spinel CdCr2Se4 (Fd-3m): calculated and measured properties

### Bulk modulus
| source | value | notes |
|---|---|---|
| rev-vdW-DF2 | 70.5 GPa | calculated |
| rVV10 | 67.2 GPa | calculated |
| LDA | 83 GPa | calculated |
| HSE06 | 72.6 GPa | calculated |
| PBEsol | 75.7 GPa | calculated |
| HSEsol | 79 GPa | calculated |
| r2SCAN | 73.1 GPa | calculated |
| r2SCANh | 74.9 GPa | calculated |
| PBE0 | 73.5 GPa | calculated |
| vdW-DF3-opt2 | 71.9 GPa | calculated |
| AM05 | 72 GPa | calculated |
| r2SCAN+U | 71 GPa | calculated |
| PBE | 66.3 GPa | calculated |
| r2SCAN+rVV10 | 76 GPa | calculated |
| lab | 81 GPa | powder, 300 K, synchrotron XRD in helium |

### Spin-wave stiffness
| source | value | notes |
|---|---|---|
| r2SCAN | 77 meV Å² | calculated |
| r2SCAN+rVV10 fit to orders | 70 meV Å² | calculated |
| lab | 33.5 meV Å² | spin stiffness, from 0.35 to 5 K, from the magnons' heat capacity, on a polycrystal |

### Net moment
| source | value | notes |
|---|---|---|
| PBEsol | 0.857 μB/atom | calculated |
| HSE03 | 0.857 μB/atom | calculated |
| vdW-DF2 | 0.857 μB/atom | calculated |
| r2SCAN+U | 0.857 μB/atom | calculated |
| PBEsol+U | 0.857 μB/atom | calculated |
| mBJ | 0.857 μB/atom | calculated |
| AM05 | 0.857 μB/atom | calculated |
| r2SCAN | 0.857 μB/atom | calculated |
| PBE0 | 0.857 μB/atom | calculated |
| PBE | 0.857 μB/atom | calculated |
| WC | 0.857 μB/atom | calculated |
| LAK | 0.857 μB/atom | calculated |
| LDA | 0.857 μB/atom | calculated |
| HSE06 | 0.857 μB/atom | calculated |
| lab | 0.86 μB | saturation moment per atom, spinel, 4.2 K |
| lab | 0.8443 μB | saturation moment per atom, single crystal, 4.5 K, dc saturation magnetization at 60 kOe |